formula	symmetry	method	volume by AFQMC [Å³ per atom]	correction by AFQMC to the volume [%]	lab value
CaWO4	I41/a	AFQMC on the volume (with the RPA's size correction)	12.93	-0.5	volume = 13.02 Å³/atom (298 K, diffraction)